Computed values

Within isotropic Eliashberg theory in PBEsol, trigonal Li3Cu2Al (#164) is found to have an isotropic Migdal–Eliashberg critical temperature of 0.8 K.

WC-type TaN was studied in MACE-MPA-0 (machine-learned potential), where its formation energy equals -1.10 eV atom⁻¹. Experiment gives TaN (phase not stated) a formation enthalpy of -58.2 kcal/mol (298 K).

Within PBEsol, Co2Cu2AlIn (P3m1) (1 + 1 superlattice) is found to have a calculated energy gap of 0.00 eV.

Within MS2, zinc-blende CdSe (#216) is found to have an average volume per atom of 28.5 Å^3/atom. Experimentally, CdSe (P63mc) has a volume of 28.05 Å³/atom (diffraction).

Within r2SCAN+rVV10, tetragonal Mn3Ni6Tl (#139) is found to have an average volume per atom of 13.0 Å^3/atom.

Within PBEsol, CdZnSSe (P3m1) is found to have a C33 of 112.9 GPa, a C44 of 17.88 GPa, a VRH Poisson's ratio of 0.347, a longitudinal sound velocity v_l (polycrystalline) of 4.238 km/s, a S-wave velocity of the polycrystalline material of 2.054 km/s and a θ_D^el of 239.6 K.

tetragonal BaMg2F6 (#123) was studied in r2SCAN, where its shear modulus of elasticity equals 49 GPa and its elastic modulus equals 122 GPa.

Within r2SCAN+rVV10, monoclinic CaMg3Ni2H8 (#15) is found to have a magnetization M of 0.00 Bohr magnetons per atom.

Th2URe2 (P4/mbm) was studied in r2SCAN, where its formation energy equals 0.15 eV atom⁻¹.

TlSbP2Se6 (P21) was studied in DD-r2SCANH with spin-orbit coupling, where its smallest vertical gap relative to the band gap E_g, both from DD-r2SCANH equals 0.05 eV.

Within PBE, cubic SnPb3Te4 (#221) is found to have a S-wave velocity of the polycrystalline material of 1.824 km/s and a θ_D^el of 184.7 K.

Within WC, trigonal MgZnSSe (#156) (-1.5% (0001) biaxial strain, out-of-plane dimension fixed) is found to have a strain energy E_s of 4.152 meV/atom and a ⟨σ_∥⟩ (tension positive) of -2.016 GPa.

tetragonal Sc2InN3 (#139) was studied in PBEsol (remark: doubtful), where its hole conductivity effective mass (directional harmonic mean) equals 0.368 m_0.

β-TaON (#14) was studied in r2SCAN+D4, where its mass density equals 11.01 g/cm³.

orthorhombic BiAuSeCl2 (#63) was studied in r2SCAN+D3, where its mass density equals 7.22 g/cm³ and its formation energy with respect to competing phases equals 74 meV/atom.

LiYZnAl (F-43m) was studied in r2SCAN, where its mass density equals 4.25 g/cm³, its crystal binding energy relative to isolated atoms equals 2.91 eV atom⁻¹ and its total density of states (TDOS) at E_F equals 0.367 per eV per atom.

Within r2SCAN, zinc-blende BP (#216) ((111) in-plane biaxial strain of -3%) is found to have a calculated energy gap of 1.09 eV. In the lab, unstrained BP (F-43m) shows a band gap of 2.1 eV (indirect).

Within PBE, Ti3Ru (Pm-3n) is found to have a mass density of 6.43 g/cm³, a formation energy with respect to competing phases of 109 meV/atom, a crystal binding energy relative to isolated atoms of 5.92 eV atom⁻¹ and a total density of states (TDOS) at E_F of 1.29 per eV per atom.

monoclinic Ca2PtTiO6 (#14) was studied in r2SCAN, where its high-frequency dielectric constant equals 7.13, its wavenumber of the lowest optical phonon at the Γ point equals 29 cm⁻¹, its frequency of the highest optical mode at the Γ point (LO–TO splitting included) equals 779 cm⁻¹ and its mean polar phonon frequency equals 31 cm⁻¹.

rhombohedral HgMnS2 (#160) was studied in r2SCAN, where its mass density equals 5.61 g/cm³, its formation energy with respect to competing phases equals 36 meV/atom and its crystal binding energy relative to isolated atoms equals 3.04 eV atom⁻¹.

tetragonal TaHfC2 (#123) (lattice parameters set to TaNbC2 values) was studied in PBEsol, where its bulk modulus B equals 364 GPa.

anti-CdI2-type Ta2C (+3% [0001] uniaxial strain, lateral dimensions fixed) was studied in r2SCAN, where its room-temperature resistivity equals 16.9 μΩ cm. In the lab, unstrained Ta2C (P-3m1) shows a resistivity of 49 μΩ cm (293 K).

Within r2SCAN+rVV10, monoclinic K3Ta2AsS11 (#9) is found to have a formation energy of -0.98 eV atom⁻¹.

Sc2GaN3 (Immm) was studied in PBEsol, where its bulk modulus B equals 213 GPa.